DFT results

compound	space group	case	experiment	theory	calculated minimum vertical band gap [eV]
Zn<sub>4</sub>PbS<sub>3</sub>Se<sub>2</sub>	C2/m	-	-	GW (G0W0 from r2SCAN)	1.129
3R-MoS2	R3m	+4.5% shear strain between [1-100] and [0001]	-	LDA	1.785
HgBeS<sub>2</sub>	P-4m2	ε_[001] = -0.75%, uniaxial	-	DD-RSH-CAM	2.321
PtS2	P63mc	-	-	HSE06+D3(BJ)	1.903
ordered Cd<sub>0.75</sub>Zn<sub>0.25</sub>Te	P3m1	-	-	PBEsol	0.663
AgBS2	Cc	at 4 GPa	-	evGW0@r2SCAN	1.833
C22H24S4	P-1	-	-	DD-r2SCANH	3.876
zinc oxide	R3m	-	ZnO (wurtzite, P63mc): band gap 3.37 eV	HSE06	2.448
In3TlAl2Sb6	Pmm2	-	-	HSE06	0.403
HfMgSi<sub>2</sub>O<sub>7</sub>	C2	-	-	SCAN+rVV10	5.492
cadmium gallate	P-42m	-	CdGa2O4 (Fd-3m): band gap 3.5 eV (powder, diffuse reflectance)	HSE06	3.105
ordered In<sub>0.75</sub>Ga<sub>0.25</sub>Se	R3m	-	-	HSE06+D3	1.221